Task: estimate the rev-vdW-DF2 result for VPtTe₄ (P2/m, no. 10).
Answer: density 8.109 g/cm³, mean distance to the nearest neighbour 2.710 Å, lattice constant a 5.824 Å, lattice constant b 3.868 Å, lattice constant c 6.878 Å and β of the conventional cell 90.91 °

Q: What does r2SCAN+rVV10 give for YZr4N6 (C2/m)?
A: The bulk modulus is 200 GPa.

Task: estimate the r2SCAN0 result for NaGe₃P₃ (Pmc2₁, no. 26).
Answer: theoretical band gap 2.65 eV
As measured, NaGe3P3 (Pmc21) has an optical gap of 2.06 eV (at an unstated temperature, by diffuse reflectance).

Task: estimate the DFT-r2SCAN result for PbHf₃O₈ (P2, no. 3).
Answer: electron effective mass 1.43 m_e